Computed values

* cotunnite-type barium iodide: DFT-PBEsol density 5.350 g/cm^3, mean nearest-neighbour distance 3.472 Å, a-axis lattice constant 8.770 Å, cell length b 5.231 Å, unit cell dimension c 10.59 Å, first-shell ⟨d⟩ at the I site 3.817 Å; vs measured: density = 5.15 g/cm³ (C23), a = 8.922, b = 5.304, c = 10.695 Å (diffraction, on the paper's own axes)
* cubic zinc(II) sulfide, uniaxial strain ε = +1.5% along [111]: GW (G₀W₀@PBE) theoretical E_gap 3.30 eV; vs measured: ZnS (sphalerite, F-43m): band gap = 3.8 eV (p-type)
* TaOF₃ (tantalum oxytrifluoride) (Cmcm, no. 63): r²SCAN+rVV10 exfoliation energy 27.9 meV/Å²
* Li₂NiSi (F4̄3m, no. 216): DFT-r2SCAN density 3.67 g/cm^3, energy relative to competing phases 43 meV per atom, cohesive energy Ec 3.46 eV per atom, density of states at the Fermi level 0.40 per eV per atom
* WMoB₄ (R3m, no. 160): DFT-PBEsol a-axis lattice constant 3.001 Å, unit cell dimension c 20.88 Å, density 9.881 g/cm^3, mean nearest-neighbour distance 1.931 Å, shortest interatomic distance 1.734 Å
* hexagonal zirconium monoxide: DFT-r2SCAN magnetization M 0.00 Bohr magnetons per atom
* Rh₂Pt₇B (R3m, no. 160): DFT-PBE density 18.17 g/cm^3, energy relative to competing phases -1 meV per atom, cohesive energy Ec 5.73 eV per atom, density of states at the Fermi level 1.71 per eV per atom
* Ba₃N₄ (Immm, no. 71): r²SCAN+rVV10 minimum ħω_p over polarizations 2.20 eV, flat-surface absorptance averaged over the solar spectrum 57 %, localized surface plasmon resonance quality factor −ε1/ε2 at 633 nm 0.11, reflectance R at λ = 633 nm 28 %, visible light transmittance of a film 10 nm thick 75 %, 633 nm reflectivity contrast between light polarizations 9 points
* Zr₂Ag (I4/mmm, no. 139): DFT-r2SCAN phonon-limited resistivity at 300 K along the most conductive direction (r2SCAN) 22.68 μΩ-cm
* Ag (Fm-3m): DFT-r2SCAN ħω_p (directional average) 9.343 eV, ⟨ρλ⟩ (orientational average) 8.483 10⁻¹⁶ Ω m², VRH Poisson's ratio 0.368, longitudinal sound velocity vl (polycrystalline) 3.726 km/s, transverse acoustic velocity vT in polycrystalline form 1.702 km/s, θD from the mean sound velocity 221.0 K; vs measured: plasma energy = 8.9 eV (Drude fit to optical data), Poisson's ratio = 0.37 (fcc), longitudinal speed of sound = 3.7 km/s, transverse speed of sound = 1.61 km/s (isotropic), Debye temperature = 215 K (fcc, 298 K)
* TlInSe₂ (thallium indium diselenide) (Fd3̄m, no. 227): r²SCAN+rVV10 average volume per atom 26.3 Å³ per atom; vs measured: TlInSe2 (I4/mcm): volume = 27.77 Å³/atom (diffraction)
* RbZn₄AsP₂ (P4/mmm, no. 123): HSE06 with spin-orbit coupling HSE06+SOC band gap indirectness (E_dir − Eg) 0.00 eV, HSE06 VBM valley splitting 0.000 meV
* Sr₅CaN₂Bi₂ (I4/mmm, no. 139): DFT-PBEsol G_VRH 40.89 GPa, E_VRH 96.05 GPa, ω_max(Γ) of the simulation cell 382.3 cm^-1, energy of mixing ΔE_mix (reference states: Ca₃NBi and Sr₃NBi, both in space group Pm3̄m) 7.539 meV per atom, VRH Poisson's ratio 0.174, longitudinal sound velocity vl (polycrystalline) 4.267 km/s
* NaLi₅O₃ (Imm2, no. 44): DFT-r2SCAN theoretical Eg (direct) 4.84 eV
* Pb3O2(SO4) (P21/m): r²SCAN+rVV10 density 7.77 g/cm^3, energy relative to competing phases 4 meV per atom, cohesive energy Ec 4.45 eV per atom; vs measured: density = 7.59 g/cm³ (β, monoclinic)
* NiIrZn₂Ge (P3m1, no. 156): DFT-r2SCAN density 10.28 g/cm^3, energy relative to competing phases 114 meV per atom, cohesive energy Ec 3.90 eV per atom, density of states at the Fermi level 0.51 per eV per atom
* TaSeS (P3m1): rev-vdW-DF2 magnetization M 0.00 Bohr magnetons per atom
* Ni₂Cu₃Al₅ (Cm, no. 8): optB88-vdW near-Fermi-level density of states (DOS, window half-width ≈ 0.4 eV) 0.286 states/eV per atom
* LiCoO2 (I-42d): DFT-r2SCAN average volume per atom 10.7 Å³ per atom; vs measured: LiCoO2 (R-3m): volume = 8.06 Å³/atom (diffraction)
* ZnWO₄ (zinc tungstate) (P2/c, no. 13), In-for-Zn substitution, substitution level 1/4: DFT-PBEsol a-axis lattice constant 4.728 Å, cell length b 5.745 Å, unit cell dimension c 4.986 Å, mean dopant–neighbour distance over the 6 closest atoms 2.162 Å, ΔV/V (per-atom volumes) 2.920 %
* rock-salt tin(II) selenide: DFT-HSE06 (remark: doubtful: the k-points may have missed a band edge, or a crossing of bands) theoretical E_gap 0.30 eV; vs measured: SnSe (orthorhombic layered, Pnma): band gap = 0.98 eV (80 K, optical absorption)
* Li₂PbGeS₄ (I4̄2m, no. 121): DFT-r2SCAN m*_DOS,e 3.04 m_e, electron effective mass in the lightest direction 0.44 m_e, electron effective mass in the heaviest direction 0.54 m_e, vertical energy gap from the conduction band edge to the next band up 1.28 eV, density of states effective mass of holes mdh 2.86 m_e, minimum eigenvalue of the hole effective-mass tensor 0.55 m_e
* HfGeBr₆ (R3̄, no. 148): HSE06+D3 average volume per atom 28.7 Å³ per atom
* KTlCl₂ (P4/mmm, no. 123): r²SCAN+rVV10 lowest optical phonon frequency at Γ 32 cm^-1, highest zone-centre phonon wavenumber with the longitudinal-optical (LO) correction 196 cm^-1, average polar-mode frequency ⟨ω⟩ 78 cm^-1